Task: estimate the r²SCAN+rVV10 result for LiScMg2Sn2 [P-4m2].
Answer: heat of formation -0.41 eV/atom

Task: estimate the r2SCAN meta-GGA result for LaPt2Be [Cmcm].
Answer: heat of formation -1.09 eV/atom

Q: What does r²SCAN+rVV10 give for chalcopyrite ZnSiAs2 [I-42d]?
A: The heat of formation is -0.27 eV/atom.
When ZnSiAs2 (I-42d) is measured, the formation enthalpy is -92.9 kJ/mol, or -0.241 eV/atom.

Q: What does DFT (PBEsol) give for Zr2SiSb3 [P21/m]?
A: The heat of formation is -0.63 eV/atom.

Task: estimate the r2SCAN meta-GGA result for half-Heusler ScAuSn.
Answer: heat of formation -0.86 eV/atom

Q: What does DFT (PBEsol) give for PdCuSn2 [P-3m1]?
A: The heat of formation is -0.31 eV/atom.

Q: What does DFT (PBE) give for MgMn2Co [P4/mmm]?
A: The heat of formation is 0.26 eV/atom.

Q: What does r2SCAN meta-GGA give for Na2Ca(CO3)2 [R-3]?
A: The heat of formation is -2.13 eV/atom.

Q: What does r2SCAN meta-GGA give for WGa4 [Im-3m]?
A: The heat of formation is -0.09 eV/atom.

Task: estimate the r2SCAN meta-GGA result for D03 Ni3Sb.
Answer: heat of formation -0.06 eV/atom
In experiments on Ni3Sb (δ, Pmmn), the formation enthalpy is -75.3 kJ/mol.

Q: What does DFT (PBEsol) give for Au2PdSn3 [R-3c]?
A: The heat of formation is -0.33 eV/atom.

Q: What does DFT (PBEsol) give for InAl2Sb2As [I-4m2]?
A: The heat of formation is -0.16 eV/atom.

Task: estimate the r2SCAN meta-GGA result for PbZr3O8 [P1].
Answer: heat of formation -3.01 eV/atom

Task: estimate the r2SCAN meta-GGA result for RbFeF3 [I4/mcm].
Answer: heat of formation -2.68 eV/atom

Task: estimate the PET-OMAD-S (machine-learned potential) result for In2AlBN4 [P3m1] (1 + 1 superlattice).
Answer: heat of formation -0.26 eV/atom

Task: estimate the HSE06 hybrid DFT result for LuCuS2 [Pnma].
Answer: heat of formation -1.55 eV/atom

Q: What does r²SCAN+rVV10 give for KNbB2O6 [Cc]?
A: The heat of formation is -2.72 eV/atom.

Task: estimate the revTPSS result for B4 MgSe (remark: doubtful: it includes the strain energy of another functional's geometry).
Answer: heat of formation -1.32 eV/atom
When MgSe (NaCl type (B1), Fm-3m) is measured, the formation enthalpy is -272 kJ/mol (298 K).

Task: estimate the r2SCAN meta-GGA result for BiCd2VO6 [Cmc21].
Answer: heat of formation -1.81 eV/atom

Task: estimate the r²SCAN+rVV10 result for Tl2HfS3 [P21/m].
Answer: heat of formation -1.17 eV/atom

Task: estimate the r2SCAN meta-GGA result for HoMoSiB2 [P21/m].
Answer: heat of formation -0.66 eV/atom

Q: What does r2SCAN meta-GGA give for Tl2FeIF4 [P21/c]?
A: The heat of formation is -1.99 eV/atom.

Q: What does HSE06+D3 give for InSeBr [Pmmn]?
A: The heat of formation is -0.76 eV/atom.

Task: estimate the RPBE result for B31 NiSi.
Answer: heat of formation -0.45 eV/atom
Experiment gives it a formation enthalpy of -86.3 kJ/mol, or -0.447 eV/atom.

Q: What does r2SCAN meta-GGA give for NiSi2AsP2 [Imm2]?
A: The heat of formation is -0.24 eV/atom.

Q: What does RPBE give for ScAlN2 [P3m1]?
A: The heat of formation is -1.26 eV/atom.

Q: What does optB86b-vdW give for Cs2PtTe2 [Cmcm]?
A: The heat of formation is -0.77 eV/atom.

Task: estimate the MACE-MPA-0 (machine-learned potential) result for TiTaSi2 [P4/mmm].
Answer: heat of formation -0.30 eV/atom

Task: estimate the DFT-LDA result for Y4As3P [Pm-3m].
Answer: heat of formation -1.64 eV/atom

Task: estimate the MACE-MPA-0 (machine-learned potential) result for Ta3Ni [Pm-3m].
Answer: heat of formation 0.05 eV/atom

Task: estimate the r2SCAN meta-GGA result for CaRh2Ge2 [I4/mmm].
Answer: heat of formation -0.87 eV/atom

Task: estimate the r2SCAN meta-GGA result for AlB2-type MoB2.
Answer: heat of formation -0.27 eV/atom
Experiment gives it a formation enthalpy of -96.2 kJ/mol (hexagonal, 298 K).